Measured properties

C7H4N (P21/c, 48 atoms per cell, 150 K, diffraction) was studied experimentally, and its unit cell volume equals 472.1 Å³.

C6H2BBrCl2 (C2/c, 96 atoms per cell, 173 K, diffraction) was studied experimentally, and its unit cell volume equals 1450 Å³.

As measured, HfSe2 (C6, P-3m1, 3 atoms per cell) is found to have a unit cell volume of 74.17 Å³.

As measured, CeCr2Si2C (P4/mmm, 6 atoms per cell, polycrystal, powder XRD) is found to have a unit cell volume of 85.45 Å³.

NdFe12B6 (SrNi12B6 type, R-3m, hexagonal axes, 57 atoms per cell, metastable hexagonal phase) was studied experimentally, and its unit cell volume equals 602.8 Å³.

CaAgSb (Pnma, 12 atoms per cell, powder XRD) was studied experimentally, and its unit cell volume equals 297.1 Å³.

Al3Ta (D022, I4/mmm, Z = 2) was studied experimentally, and its unit cell volume equals 125.8 Å³.

CuH8C6IN2 (P21/c, Z = 4, 298 K, diffraction) was studied experimentally, and its unit cell volume equals 830.5 Å³.

As measured, AgH6C3SN2 (P-1, Z = 2, 293 K, diffraction) is found to have a unit cell volume of 294 Å³.

As measured, K4H10PbC2Se4N2O (P-1, 48 atoms per cell, 100 K, diffraction) is found to have a unit cell volume of 812.9 Å³.

Tb4PdGa12 (Im-3m, 34 atoms per cell) was studied experimentally, and its unit cell volume equals 634.7 Å³.

As measured, GaPt3 (γ2', GaPt3 type, P4/mbm, 16 atoms per cell) is found to have a unit cell volume of 235.9 Å³.